## CMo2 (space group P-3m1, trigonal)
HSE06 results
N(E) within ~0.4 eV of E_F: 0.414 states/eV per atom

## HfTiSi4C6 (space group Cm, monoclinic)
LDA results
calculated VBM–CBM gap: 0.67 eV

## Pr2Sn2O5S2 (space group I4/mmm)
PBEsol results
net magnetic moment μ: 0.35 Bohr magnetons per atom

## rhombohedral antimony telluride (space group R-3m, rhombohedral)
PBE results
mean atomic volume: 35.7 A^3/atom
experiment: volume 31.24 Å³/atom (diffraction)